Calculated properties

Compound; Symmetry; Case; Method; Remark; Calculated VBM–CBM gap [eV]; expt.
ZnTe; #181; at a pressure of 8 GPa; r2SCAN meta-GGA; -; 1.1; ZnTe (cubic, F-43m) at ambient pressure: band gap = 2.26 eV (300 K)
CuRh5S8; #216; -; HSE06 hybrid DFT; -; 0.0; -
In2GaAsSb2; #115; -; r2SCAN+rVV10+SOC; -; 0.0; -
La2AgAuGe2; P-6m2; -; HSE06 hybrid DFT; -; 0.0; -
Li2TeI6; #148; -; HSE06+D3; -; 2.7; -
SrRu2As2; I4/mmm; -; GGA-PBEsol; -; 0.0; band gap = 0 eV (a metal, no gap)
CO2; Pnma; at 2 GPa; DD-RSH-CAM; -; 12.2; -
K2Ag2TiS4; #1; -; HSE06 hybrid DFT; -; 1.2; -
Tl2InGaI4; #10; -; r2SCAN+rVV10; -; 1.4; -
Pd3Pt3GeSi2; #174; -; LAK; -; 0.0; -
CsErSiS4; #19; -; HSE06 hybrid DFT; 4f levels left out; 4.0; -
Bi3TaO7; #20; -; GW (G0W0 from r2SCAN); -; 3.6; -
V4O7F5; #1; -; r2SCAN+U; -; 1.2; -
Ho2Se3; Fddd; -; r2SCAN+rVV10; 4f levels left out; 1.6; -
Co2GaGe; #225; -; HSE06 hybrid DFT; -; 0.0; -
B1 RbH; -; -; HSE06+D3; -; 3.9; optical gap = 4.91 eV (at an unstated temperature, by optical transmission)